monoclinic In₅AtBr₄ (space group C2/m); r²SCAN with spin–orbit coupling; valence spin splitting: 0.00 meV; valence spin splitting coefficient α: 0.00 eV Å; conduction spin splitting: 0.00 meV; conduction spin splitting coefficient α: 0.00 eV Å
trigonal GaBAs₂ (112̄0) (space group P3m1), 7.3 Å film; PBEsol; surface ionization energy: 4.95 eV
orthorhombic Mo₃ReV₄ (space group Fmmm); PBEsol; lowest optical phonon at the zone centre (negative if imaginary): 158.7 cm⁻¹
monoclinic CrMnTlSe₃ (space group P2₁/m); r2SCAN; band centre from the valence band top (filled shells, Cr 3d): -2.28 eV; electrons per atom (filled shells, Se 4p): 4.7; band centre from the valence band top (filled shells, Se 4p): -2.95 eV
orthorhombic Cu₂Ba₃O₄Cl₂ (space group Pmma); r²SCAN+U; energy above hull: 0.0 meV/atom; density: 5.35 g/cm³ [experimental value: density 5.44 g/cm³ (single crystal, 127 K, X-ray density, single-crystal X-ray diffraction)]
CaY3Mg6 (space group P21/m); r2SCAN; magnetic moment: 0.07 μB/atom
trigonal Ba₂H₃Br (space group P3̄m1); r2SCAN; isochoric specific heat at 298 K: 0.289 J/(g K)
orthorhombic AuCaP (space group Cmcm); PBEsol; volume: 20.2 Å³/atom [experimental value: AuCaP (P63/mmc): volume 20.47 Å³/atom (diffraction)]
cubic ZnCuNiNb (space group F4̄3m); r2SCAN; volume: 13.2 Å³/atom
trigonal Cr₇Zn₂Se₃S₆ (space group P3̄1m); r2SCAN (remark: the magnetic order is undecided); magnetic moment: 0.00 μB/atom
orthorhombic TiCl₂ (space group Fmm2); HSE06+D3; volume: 19.2 Å³/atom
hexagonal MoSeS (space group P6̄m2); r²SCAN+rVV10 and r²SCAN; electron Frohlich coupling: 0.024; electron polaron binding: 0.90 meV; electron polaron mass: 0.65 m_e; hole Frohlich coupling: 0.023; hole polaron binding: 0.87 meV; hole polaron mass: 0.82 m_e
BiCdIn2O6 (space group R3); r2SCAN; density: 7.87 g/cm³; energy above competing phases: 66 meV/atom; cohesive energy: 3.95 eV/atom; states at Fermi level: 0.25 per eV per atom
monoclinic CrY₂Rb₃Se₆ (space group C2/m); r²SCAN+rVV10; band centre from the valence band top (filled shells, Se 4p): -1.77 eV
triclinic NbCoSr₃O₇ (space group P1); r²SCAN+U; energy above hull: 42 meV/atom; density: 5.36 g/cm³
monoclinic ZnAu₆Hf (space group C2/m); r2SCAN; quadrupole coupling size (Zn): 7.94 MHz; highest NQR line (Zn): 2.28 MHz
hexagonal CdSrOS (space group P6₃mc); r2SCAN; rms displacement along one axis at 0 K (Sr): 0.043 Å; rms displacement along one axis at 0 K (Cd): 0.043 Å; rms displacement along one axis at 0 K (O): 0.061 Å; rms displacement along one axis at 0 K (S): 0.054 Å
hexagonal InPd₂La (space group P6₃/mmc); r2SCAN; phonon energy below which half of the resistivity at 77 K lies: 9.2 meV
cotunnite HfO₂, -1.2% biaxial strain in the (001) plane; r2SCAN (remark: without LO-TO splitting); highest zone-center phonon: 713 cm-1 [experimental value: unstrained HfO2 (monoclinic, P21/c): highest zone-centre phonon 774 cm⁻¹ (highest Raman-active mode, Raman spectroscopy)]
ferroelectric orthorhombic hafnium oxide (110)/rhombohedral magnesium titanate (101̄4); r²SCAN+rVV10 with HSE06 band edges; valence offset (film less substrate): 0.489 eV; conduction offset (film less substrate): 1.26 eV
tetragonal In₂Pd₂Co₂TiHf (space group P4mm), 1 + 1 superlattice; PBEsol; formation energy: -0.49 eV/atom
orthorhombic PdWV₂ (space group Cmmm); r2SCAN; unscreened plasma energy of free electrons: 4.27 eV; least unscreened plasma energy over polarisations: 3.16 eV; lowest plasmon: 10.96 eV; plasmonic quality −ε1/ε2 at 633 nm: 0.01; sunlight absorbed by an opaque piece: 37 %; daylight through a 10 nm film: 15 %
hexagonal ScSe (space group P6₃/mmc); r2SCAN; daylight through a 10 nm film: 66 %; width of hyperbolic range: 0.00 eV; mean interband ε2 from 800 to 2500 nm: 37
trigonal SnScKBr₆ (space group P3̄1c); r²SCAN+rVV10; electrons per atom (filled shells, K 3p): 6.0; band centre from the valence band top (filled shells, K 3p): -12.68 eV; electrons per atom (filled shells, Sc 3d): 1.5; electrons per atom (filled shells, Sn 5s): 2.0; band centre from the valence band top (filled shells, Sn 5s): -4.67 eV; electrons per atom (filled shells, Sn 5p): 1.4
tetragonal SnZnRh (space group P4/nmm); r2SCAN; mean Bader charge (Rh): -0.84 e; mean Bader charge (Zn): 0.25 e; mean Bader charge (Sn): 0.58 e
rhombohedral NiFe₂V (space group R3̄m); r2SCAN; volume: 11.7 Å³/atom
Nb12InSn3 (space group Pmmm), (111) surface; PBEsol; work function: 3.96 eV
triclinic HgCs₄P₂S₈ (space group P1̄); r²SCAN+rVV10 shifted to the HSE06 gap; refractive index at 589 nm (at 4° from b): 2.04; refractive index at 589 nm (at 29° from a): 2.07; refractive index at 589 nm (at 26° from c): 2.25
orthorhombic TaCu₃Te₂Se₂ (space group Cmm2), holes; HSE06 with spin–orbit coupling; highest power factor over relaxation time (with a coefficient of at least 100 microvolt per K, 300 K): 2.6 ×10¹⁰ W/(m K² s); highest power factor over relaxation time (with a coefficient of at least 100 microvolt per K, 600 K): 12 ×10¹⁰ W/(m K² s)
tetragonal SrCsCl₃ (space group P4/mbm); r²SCAN+rVV10; energy above hull: 21 meV/atom; cohesive energy: 4.02 eV/atom; density: 3.14 g/cm³
orthorhombic AuPt₃ (space group Pmmm), neutral V_Pt center (next to 2 Au and 10 Pt), 32-atom cell; HSE06; density of states within about 0.4 eV of the Fermi level: 0.820 states/eV per atom
hexagonal ScFeO₃ (space group P6₃cm); r²SCAN+U; magnetic moment: 0.00 μB/atom